{"formula": "antifluorite Li₂S", "case": "+1.2% (111) biaxial strain", "xc": "AM05", "cell volume per atom [Å3/atom]": 15.7, "lab value": "unstrained Li2S (Fm-3m): volume 15.62 Å³/atom (diffraction)"}
{"formula": "PbRb", "sg": "I4₁/acd, #142", "case": "non-spin-polarized", "xc": "r²SCAN+rVV10", "cell volume per atom [Å3/atom]": 42.5, "lab value": "PbRb (I41/acd): volume 42.93 Å³/atom (295 K, diffraction)"}
{"formula": "BeSeTeZn", "sg": "P3m1, #156", "case": "-0.5% (0001) biaxial strain", "xc": "GGA-PBEsol", "cell volume per atom [Å3/atom]": 22.0}
{"formula": "B₅BeP₃", "sg": "P3m1, #156", "xc": "GGA-PBE", "cell volume per atom [Å3/atom]": 10.1}